Calculated properties

YBO₃ in Cmcm was studied in r2SCAN shifted to the HSE06 gap, where its a-axis refractive index at 589 nm equals 1.79, its refractive index along the b axis at 589 nm equals 1.80 and its RI at 589 nm (along c) equals 1.81.

Within r2SCAN+rVV10 shifted to the HSE06 gap, Cs₃GeTe₃ in C2/c is found to have a refractive index along the b axis at 589 nm of 2.61, a refractive index (589 nm, 28° from c) of 2.73 and an index of refraction at 589 nm along a principal axis tilted 21° from a of 3.09.

ZnPbRb₂Cl₆ in R3̄ was studied in r2SCAN shifted to the HSE06 gap with spin–orbit coupling, where its ordinary-ray index of refraction at a wavelength of 589 nm equals 1.94 and its RI at 589 nm (along c) equals 1.91.

Within r2SCAN shifted to the HSE06 gap, PdAgP₂O₇ in C2 is found to have a refractive index (589 nm, 42° from c) of 1.92, a refractive index along the b axis at 589 nm of 2.07 and an index of refraction at 589 nm along a principal axis tilted 27° from a of 2.04.

Within r2SCAN shifted to the HSE06 gap, EuNaSiO₄ in Pnma is found to have an a-axis refractive index at 589 nm of 1.77, a refractive index along the b axis at 589 nm of 1.73 and a RI at 589 nm (along c) of 1.69.

Sn₃Rb₄Cl₁₀ in I4/mmm was studied in r2SCAN+rVV10 shifted to the HSE06 gap, where its ordinary-ray index of refraction at a wavelength of 589 nm equals 2.36 and its RI at 589 nm (along c) equals 2.25.

Within r2SCAN+rVV10 shifted to the HSE06 gap, C₄H₅N₃O₄S in P2₁/c is found to have an index of refraction at 589 nm along a principal axis tilted 23° from a of 1.55, a refractive index along the b axis at 589 nm of 1.85 and a refractive index (589 nm, 17° from c) of 1.92.

Within r2SCAN+U shifted to the HSE06 gap, ErCoO3 in Pnma is found to have an a-axis refractive index at 589 nm of 2.49, a refractive index along the b axis at 589 nm of 2.43 and a RI at 589 nm (along c) of 2.44.

AgMnPaS4 in Imma was studied in r2SCAN shifted to the HSE06 gap, where its a-axis refractive index at 589 nm equals 3.12, its refractive index along the b axis at 589 nm equals 3.26 and its RI at 589 nm (along c) equals 3.46.

C8H7O9Tb in P-1 was studied in r2SCAN+rVV10 shifted to the HSE06 gap, where its principal refractive index at 589 nm (52° from b) equals 1.65, its refractive index (589 nm, 31° from c) equals 1.68 and its refractive index n for 589 nm light polarised nearly normal to the b–c plane equals 1.77.

Within r2SCAN+U shifted to the HSE06 gap, BiMnFeAmO6 in P21 is found to have a refractive index (589 nm, 28° from c) of 2.89, an index of refraction at 589 nm along a principal axis tilted 29° from a of 2.94 and a refractive index along the b axis at 589 nm of 3.03.

Within r2SCAN shifted to the HSE06 gap with spin–orbit coupling, Cu₂TlRbCl₄ in I222 is found to have an a-axis refractive index at 589 nm of 1.96, a refractive index along the b axis at 589 nm of 1.94 and a RI at 589 nm (along c) of 1.96.

Within r2SCAN+U+rVV10 shifted to the HSE06 gap, TiGaNa₂Cl₆ in P1 is found to have a refractive index n for 589 nm light polarised nearly normal to the b–c plane of 1.89, a refractive index (589 nm, 36° from c) of 1.93 and a principal refractive index at 589 nm (37° from b) of 1.94.

Within r2SCAN shifted to the HSE06 gap, Nb₁₃CuO₃₃ in C2/m is found to have an index of refraction at 589 nm along a principal axis tilted 4° from a of 2.24, a refractive index along the b axis at 589 nm of 2.26 and a refractive index n for 589 nm light polarised almost normal to the a–b plane of 2.39.

Cr₂GaYSr₂O₇ in Ima2 was studied in r2SCAN+U shifted to the HSE06 gap, where its a-axis refractive index at 589 nm equals 2.39, its refractive index along the b axis at 589 nm equals 2.09 and its RI at 589 nm (along c) equals 2.09.

matlockite-type BaBrF in P4/nmm was studied in r2SCAN+rVV10 shifted to the HSE06 gap, where its ordinary-ray index of refraction at a wavelength of 589 nm equals 1.80 and its RI at 589 nm (along c) equals 1.79. Experiment gives BaBrF (P4/nmm) a refractive index of 1.738 (powder, at 589 nm, in the basal plane, grain immersion in white light) and a refractive index of 1.724 (powder, at 589 nm, along c, grain immersion in white light).

Within r2SCAN+rVV10 shifted to the HSE06 gap, DyTbK₂S₄ in P2/m is found to have a refractive index at 589 nm normal to the ab plane of 2.18, a refractive index along the b axis at 589 nm of 2.31 and an a-axis refractive index at 589 nm of 2.31.

Within r2SCAN shifted to the HSE06 gap, HgKRbO₂ in I4mm is found to have an ordinary-ray index of refraction at a wavelength of 589 nm of 1.70 and a RI at 589 nm (along c) of 2.09.

VK₂FrO₄ in I4̄2m was studied in r2SCAN+U shifted to the HSE06 gap, where its ordinary-ray index of refraction at a wavelength of 589 nm equals 1.79 and its RI at 589 nm (along c) equals 1.78.

BiLaS₃ in P2₁/m was studied in r2SCAN shifted to the HSE06 gap with spin–orbit coupling, where its index of refraction at 589 nm along a principal axis tilted 21° from a equals 3.62, its refractive index (589 nm, 25° from c) equals 3.78 and its refractive index along the b axis at 589 nm equals 3.82.

Within r2SCAN shifted to the HSE06 gap, RTP (RbTiO₅P) is found to have an a-axis refractive index at 589 nm of 1.83, a refractive index along the b axis at 589 nm of 1.83 and a RI at 589 nm (along c) of 1.91. In experiments on RbTiO5P (Pna21), the refractive index is 1.8057 (at 589 nm, middle principal value) and the refractive index is 1.8889 (at 632.8 nm, greatest principal value).

TiMnS₄ in P2/m was studied in r2SCAN+rVV10 shifted to the HSE06 gap, where its refractive index along the b axis at 589 nm equals 3.38, its refractive index (589 nm, 48° from c) equals 3.30 and its index of refraction at 589 nm along a principal axis tilted 30° from a equals 3.82.

TlNdBr4 in C2/c was studied in r2SCAN+rVV10 shifted to the HSE06 gap, where its refractive index (589 nm, 24° from c) equals 1.92, its index of refraction at 589 nm along a principal axis tilted 48° from a equals 1.97 and its refractive index along the b axis at 589 nm equals 2.02.

Within r2SCAN+U shifted to the HSE06 gap, MoSiP₃O₁₁ in R3̄c is found to have an ordinary-ray index of refraction at a wavelength of 589 nm of 1.70 and a RI at 589 nm (along c) of 1.69.

Within r2SCAN shifted to the HSE06 gap, Sc₂CeLi₂Se₆ in C2/m is found to have a refractive index at 589 nm normal to the ab plane of 2.75, an a-axis refractive index at 589 nm of 3.24 and a refractive index along the b axis at 589 nm of 3.27.

Li2TlCrF8 in Cmmm was studied in r2SCAN+U shifted to the HSE06 gap, where its a-axis refractive index at 589 nm equals 1.64, its refractive index along the b axis at 589 nm equals 1.52 and its RI at 589 nm (along c) equals 1.61.

Within r2SCAN shifted to the HSE06 gap, AuLi₄NaO₄ in C2/m is found to have an index of refraction at 589 nm along a principal axis tilted 40° from a of 1.71, a refractive index (589 nm, 50° from c) of 2.07 and a refractive index along the b axis at 589 nm of 2.11.

Within r2SCAN+rVV10 shifted to the HSE06 gap, Au2SbS2 in C2/m is found to have an a-axis refractive index at 589 nm of 3.61, a refractive index along the b axis at 589 nm of 3.67 and a refractive index at 589 nm normal to the ab plane of 3.83.